Computed values

crystal & symmetry & case & experiment & functional & remark & result \\
\hline
Cu$_2$ZrS$_3$ & P2$_1$/m & free-standing 2D crystal, 1L & - & rVV10 & - & calculated smallest direct gap 0.626 eV \\
MoSi$_2$ & Cmcm & - & - & HSEsol & - & lowest zone-centre optic mode frequency (negative when imaginary) 158.7 1/cm \\
Ba$_3$V$_2$S$_8$ & R$\bar{3}$m & hole transport & - & HSE06 with spin–orbit coupling & - & (S²σ/τ)_max at T = 300 K subject to abs(S) ≥ 100 μV/K 7.0 ×10¹⁰ W/(m K² s) \\
LiCr2VO6 & R3 & - & - & HSE06 & - & largest unsigned sphere-projected magnetic moment among chromium sites 2.44 μB; largest unsigned sphere-projected magnetic moment among vanadium sites 0.14 μB \\
CrNb$_2$O$_6$ & C2/m & - & - & r2SCAN+U shifted to the HSE06 gap & - & calculated E$_{onset}$ − E$_g$ 0.00 eV; energy at which direct absorption first reaches 10 per micrometre 2.45 eV; 589 nm absorption coefficient due to k-conserving transitions 0.00 per μm; ideal PCE at 0.5 μm absorber thickness (direct transitions only) 14.5 % \\
TiNbZn$_2$ & P4/mmm & [100] axis strained uniaxially by -2% & - & HSE12 & - & volume 15.5 A^3/atom \\
BaHgSe$_2$ & Pmc2$_1$ & - & band gap = 1.56 eV (optical diffuse reflectance spectroscopy) & SCAN & - & calculated direct gap E$_g$^dir 1.18 eV \\
Sc$_2$ZrNi$_3$ & Cmmm & - & - & r²SCAN & - & zz component of the Sc electric-field-gradient tensor in its principal axis system 0.35 ×10²¹ V/m²; EFG asymmetry parameter η at the Sc site 0.91; absolute value of the nuclear quadrupole coupling constant of scandium 1.85 MHz; highest nuclear quadrupole resonance frequency of scandium 0.361 MHz; zz component of the Zr electric-field-gradient tensor in its principal axis system 1.10 ×10²¹ V/m²; EFG asymmetry parameter η at the Zr site 0.32 \\
BiSbSiO$_6$ & P312 & - & - & G₀W₀@r2SCAN (with r2SCAN's spin-orbit coupling added) & - & calculated lowest direct G₀W₀ quasiparticle gap including SOC 4.37 eV; calculated G₀W₀+SOC gap difference E$_g$(direct) − E$_g$(fundamental) 0.22 eV \\
Ni$_2$VAl & P4/mmm & - & - & r²SCAN & - & bulk elastic modulus 186 GPa \\
zinc-blende MgSe & F$\bar{4}$3m & - & - & WC & - & volume 26.7 A^3/atom \\
Al$_2$TeSCl$_2$ & Cm & - & - & r2SCAN+rVV10 & - & ΔE(VB1–VB2) 0.46 eV \\
Ca2NiZn3Ga4 & P-4m2 & - & - & r²SCAN & - & ρλ along the worst axis 19.3 ×10⁻¹⁶ Ω m² \\
BaZn$_2$Ga & R$\bar{3}$m & - & - & r²SCAN & - & unscreened Drude ħω_p 5.00 eV; minimum Drude plasma frequency over polarization directions 3.46 eV; lowest plasmon energy 10.02 eV; plasmonic quality factor −ε$_1$/ε$_2$ at 633 nm 0.25; opaque-surface solar absorptance α$_{sol}$ 42 %; daylight transmission at 10 nm thickness 30 % \\
Cs$_2$AcLaTeS$_3$ & Pm & - & - & r²SCAN & - & lowest zone-centre optic mode frequency (negative when imaginary) 32.67 1/cm; average ε$_∞$ 4.550; static refractive index n(0) averaged over directions 2.133 \\
CoNiW$_2$Sb$_4$ & P$\bar{3}$m1 & - & - & HSE06 & without LO-TO splitting & highest Γ-point phonon frequency 256 1/cm \\
In$_4$Ga$_3$As$_6$Sb & Cm & $\mathrm{Sn_{As}}$ (site 2 of 6), on 1 of 18 sublattice sites & - & r²SCAN & - & calculated HOMO-LUMO gap 0.000 eV \\
ZnBeSi$_2$N$_4$ & I$\bar{4}$ & $\mathrm{V_{Zn}}$ & - & r2SCAN with HSE06 band edges & - & double acceptor level (−1/−2) above E$_v$ 2.20 eV; double acceptor level (−1/−2) below E$_c$ 2.58 eV \\
Sc3TaRh4 & P4/mmm & - & - & r²SCAN & metallic, and in good metals electrons carry most of the heat & B/G 2.69; speed of sound (longitudinal) 4.81 km s⁻¹; transverse speed of sound 2.40 km s⁻¹; mean sound speed 2.69 km s⁻¹; Debye temperature 315 K; minimal lattice thermal conductivity (k$_{min}$) 0.83 W m⁻¹ K⁻¹ \\
V$_3$Te$_2$Se$_4$ & P3m1 & - & - & r2SCAN+rVV10 & - & net magnetic moment μ 0.00 μB per atom \\
UOTe & P4/nmm & - & - & HSE06 & - & calculated direct gap E$_g$^dir 0.10 eV \\
C6H5Cl2NaO4S & P21/c & H vacancy, site 4e at 0.26 0.67 0.75 & - & r2SCAN+rVV10 with HSE06 band edges & - & free-to-bound emission linewidth at 300 K (hole capture in charge state -1) 0.63 eV \\
SbP$_5$ & P2$_1$/m & - & - & r²SCAN & - & reflectance at 450 nm 48 %; reflectance at 550 nm 49 %; reflectance at 633 nm 50 %; reflectance at 650 nm 49 % \\
NaGdGeO4 & Pnma & - & - & r²SCAN & - & rms vibrational amplitude of sodium along a single axis at T = 298 K 0.111 Å; rms vibrational amplitude of gadolinium along a single axis at T = 298 K 0.072 Å; rms vibrational amplitude of germanium along a single axis at T = 298 K 0.072 Å; rms vibrational amplitude of oxygen along a single axis at T = 298 K 0.092 Å \\
Mg$_2$Si$_2$AsP$_3$ & C2 & (30$\bar{1}$) surface plane, terminated by P over Mg$_2$Si$_2$AsP, from the bulk band edges & - & HSE06 & - & CBM depth below vacuum 4.00 eV \\
LaYPt2 & Amm2 & - & - & r²SCAN & - & real permittivity ε′ at 633 nm 7.6; dielectric loss factor ε″ at 633 nm wavelength 10 \\
PdAuNiSn2 & P3m1 & +1% biaxial strain in the (10-10) plane & - & MACE-MPA-0 (machine-learned potential) & - & strain energy 1.299 meV atom⁻¹; average in-plane stress (tensile positive) 1.119 GPa \\
Cd$_4$Se$_3$S & Pmn2$_1$ & for T = 300 K & - & r2SCAN+rVV10 & - & lattice contribution to the thermal conductivity 4.5 W m⁻¹ K⁻¹; monoisotopic lattice thermal conductivity 4.6 W m⁻¹ K⁻¹; lattice contribution to the thermal conductivity with 100 nm grains 2.2 W m⁻¹ K⁻¹; lattice contribution to the thermal diffusivity 3.1 mm²/s; isochoric heat capacity per unit volume 1.44 MJ/(m³ K); heat-capacity-weighted phonon–phonon linewidth in per cent of frequency 2.5 \\
BaCaFeF$_7$ & P2/c & - & - & r2SCAN+U & - & shear modulus 26.1 GPa; Young modulus 68.9 GPa; Poisson ratio 0.32; calculated density 4.31 g/cc; bulk modulus B 63.4 GPa; A^U 0.61 \\
NpTeI & Pmmn & - & - & r2SCAN+rVV10 & - & E$_{coh}$ 4.30 eV atom⁻¹; calculated density 6.67 g/cc; formation energy with SOC -1.235 eV atom⁻¹ \\
MgYCu2 & Fm-3m & - & - & PBEsol & - & volume 17.6 A^3/atom \\
defect chalcopyrite HgAl$_2$S$_4$ & - & - & - & HSE06 & - & electronic part of the relative permittivity (ε$_{el}$) 5.06; index of refraction (n) 2.25; optical anisotropy Δn 0.076; sub-bandgap reflectance 0.148; clamped-ion polarisability 21.9 Å³ per formula unit \\